A (001) slab of La₂Sn₅ (space group Cmmm) (terminated by 7 Sn, with La₄Sn₃ beneath) was studied in r²SCAN, where its work function equals 4.50 eV.

HfMoO4 (space group C2/m) (at 600 K) was studied in r²SCAN+U, where its lattice thermal conductivity (a) equals 8.0 W/(m K), its lattice thermal conductivity (b) equals 9.6 W/(m K) and its lattice thermal conductivity (c) equals 16 W/(m K).

Within r²SCAN+rVV10, RbInI2 (space group R-3m) is found to have a field gradient Vzz (Rb) of -0.75 ×10²¹ V/m², a field gradient's asymmetry (Rb) of 0.00, a quadrupole coupling size (Rb) of 2.41 MHz, a highest NQR line (Rb) of 1.20 MHz, a field gradient Vzz (In) of 0.45 ×10²¹ V/m² and a field gradient's asymmetry (In) of 0.00.

HfTcFeSb (space group F4̄3m) was studied in r²SCAN with spin–orbit coupling, where its valence split off energy equals 0.007 eV, its valence spin splitting equals 0.00 meV and its conduction spin splitting equals 0.00 meV.

Within r²SCAN, alpha-indium iodate (at T = 600 K) is found to have a lattice thermal conductivity of 0.71 W/(m K), an isotopically pure lattice thermal conductivity of 0.71 W/(m K), a lattice thermal conductivity in 100 nm grains of 0.69 W/(m K), a lattice thermal diffusivity of 0.30 mm²/s, an isochoric heat capacity of 2.34 MJ/(m³ K) and a heat capacity weighted anharmonic linewidth percent of frequency of 7.6.

MgSb₃ (space group Cmcm) was studied in r²SCAN+rVV10, where its states at Fermi level with spin-orbit coupling equals 0.54 per eV per atom.

Within r²SCAN shifted to the HSE06 gap, TlP5 (space group Pmc21) is found to have a refractive index at long wavelengths of 3.20, an electronic permittivity of 10.2, a refractive index at 589 nm of 3.99, a birefringence at long wavelengths of 0.126, a birefringence at 589 nm of 0.253 and an onset of direct absorption at 1 per μm of 1.90 eV.

8H hexagonal barium manganite was studied in r²SCAN+U, where its bulk over shear modulus equals 1.97, its longitudinal sound speed equals 5.58 km/s, its transverse sound speed equals 3.07 km/s, its mean sound speed equals 3.42 km/s, its Debye temperature equals 431 K and its minimum lattice thermal conductivity equals 1.2 W/(m K). Experimentally, BaMnO3 (15R hexagonal perovskite, R-3m) has a Debye temperature of 358 K (ceramic, calorimetric, relaxation calorimetry).

LaNiRhSn₂ (space group P4/nmm) was studied in r²SCAN, where its volume equals 21.2 Å³ per atom.

Within r²SCAN+rVV10, RbCuWS₄ (space group P2₁/m) is found to have a hole mass (along b) of 0.93 m_e, a hole mass (along a) of 1.5 m_e and a hole mass (normal to the ab plane) of 3.9 m_e.

Y₃NiSn₂ (space group Pnma) was studied in r²SCAN, where its volume equals 25.5 Å³ per atom.

Pd₃AgTe (space group P2₁/m) was studied in r²SCAN, where its interband ε2 (0.5 eV) equals 36, its interband ε2 (0.75 eV) equals 34, its interband ε2 (1 eV) equals 33, its interband ε2 (1.25 eV) equals 31, its interband ε2 (1.5 eV) equals 26 and its interband ε2 (2 eV) equals 20.

Within r²SCAN, Zn₂TiO₄ (zinc orthotitanate) (space group Fd3̄m) is found to have a calculated least direct gap of 4.01 eV. Measurements on it find an optical gap of 3.44 eV (cubic inverse spinel, direct Tauc plot, phase assigned within multiphase powder, diffuse reflectance Tauc plot).

Within r²SCAN+rVV10, SiAsPo₃ (space group R3̄) is found to have a band centre from the Fermi level (filled shells, Po 6p) of -2.90 eV.

Within r²SCAN, the (10-1) surface of Os8Al4Ge3Si6 (space group C2/c) is found to have a surface energy of 2.34 J/m².

Within r²SCAN, Ba3NdRu2O9 (space group P63/m) is found to have a distance to the next valence band of its spin of 0.00 eV.